First-principles data

Within a Pourbaix diagram (r2SCAN, with tabulated energies of ions and oxides), CaTi2O5 in Pnma (pH: 7) is found to have a Pourbaix decomposition energy at pH 7 and 1.23 V of 0.10 eV atom⁻¹, a mole fraction of constituent elements other than O and H leached or evolved as gas at 1.23 V, pH 7 of 33 % and a volume ratio of oxygen-containing solid products to the parent phase at pH 7 and 1.23 V of 0.6.